{"formula": "ferroelectric orthorhombic HfO2", "case": "under biaxial strain of +1% in the (100) plane", "xc": "GGA-PBEsol", "calculated bandgap energy [eV]": 4.3, "lab value": "HfO2 (phase not stated): band gap 6.0 eV (gate dielectric)"}
{"formula": "cubic Ru2ZrSc", "sg": "Fm-3m, No. 225", "xc": "SG4", "calculated bandgap energy [eV]": 0.0}
{"formula": "tetragonal AgTeSe", "sg": "I4mm, No. 107", "xc": "HSE", "calculated bandgap energy [eV]": 0.0}
{"formula": "monoclinic Cd2MgPI3", "sg": "Pm, No. 6", "xc": "DD-RSH-CAM with spin-orbit coupling", "calculated bandgap energy [eV]": 3.1}
{"formula": "tetragonal V4PuN4", "sg": "I4/m, No. 87", "xc": "HSE", "calculated bandgap energy [eV]": 0.0}
{"formula": "orthorhombic ZnLa2O4", "sg": "Pnma, No. 62", "xc": "HSE", "calculated bandgap energy [eV]": 4.4}
{"formula": "tetragonal CuTh2LaAs4", "sg": "I-42d, No. 122", "xc": "HSE", "calculated bandgap energy [eV]": 0.6}
{"formula": "monoclinic C6H2Cl2O4", "sg": "P21/c, No. 14", "case": "under biaxial strain of +2% in the (001) plane", "xc": "DD-r²SCANH", "calculated bandgap energy [eV]": 3.5}
{"formula": "ZrPd2Ga", "sg": "Fm-3m", "xc": "sX-LDA", "calculated bandgap energy [eV]": 0.0}
{"formula": "cubic CsSnCl3", "sg": "Pm-3m", "xc": "r²SCAN", "calculated bandgap energy [eV]": 1.0, "lab value": "optical gap 2.83 eV (at room temperature, by diffuse reflectance, on a powder)"}
{"formula": "monoclinic ZrTl2S3", "sg": "P21/m, No. 11", "xc": "r²SCAN+rVV10", "calculated bandgap energy [eV]": 1.0}
{"formula": "Zr3Se", "case": "(110)-oriented film, ≈8 Å thick, Zr → Hf substitution at the outermost Zr sites", "xc": "HSE", "calculated bandgap energy [eV]": 0.0}
{"formula": "monoclinic CsBaSiO4H", "sg": "P21, No. 4", "xc": "HSE", "calculated bandgap energy [eV]": 5.3}
{"formula": "tetragonal NiLaGeN", "sg": "P4/nmm, No. 129", "xc": "r²SCAN", "calculated bandgap energy [eV]": 0.0}
{"formula": "tetragonal Ga2ZnMgBa", "sg": "I-4m2, No. 119", "case": "uniaxial [110] strain of +2%", "xc": "PBEsol+D3(BJ)", "calculated bandgap energy [eV]": 0.0}
{"formula": "tetragonal Sn4AgCo", "sg": "P4/mmm, No. 123", "case": "constrained to the CoCuSn4 lattice", "xc": "HSE03", "calculated bandgap energy [eV]": 0.0}
{"formula": "willemite (Zn2SiO4)", "xc": "GGA-PBE", "calculated bandgap energy [eV]": 2.8, "lab value": "band gap 5.4 eV (willemite)"}
{"formula": "monoclinic MnTeS2", "sg": "P2/m, No. 10", "xc": "r²SCAN+rVV10", "calculated bandgap energy [eV]": 0.0}
{"formula": "Pd12PtSn3", "sg": "P4/mmm", "xc": "r²SCAN", "calculated bandgap energy [eV]": 0.0}
{"formula": "perovskite KZnF3", "sg": "Pm-3m", "case": "at 20 GPa", "xc": "HISS", "calculated bandgap energy [eV]": 8.0}
{"formula": "hexagonal GeO2", "sg": "P6322, No. 182", "xc": "r²SCAN", "calculated bandgap energy [eV]": 4.1, "lab value": "GeO2 (rutile, P42/mnm): band gap 4.68 eV (10 K, optical absorption)"}
{"formula": "tetragonal Cu2SrSiTe4", "sg": "I-42m, No. 121", "xc": "HSE", "calculated bandgap energy [eV]": 1.1}
{"formula": "trigonal Cd3Te2S", "sg": "P3m1, No. 156", "xc": "GW (G₀W₀@r²SCAN)", "calculated bandgap energy [eV]": 1.2}
{"formula": "monoclinic Zr2ON2", "sg": "C2/m, No. 12", "xc": "r²SCAN", "calculated bandgap energy [eV]": 2.2}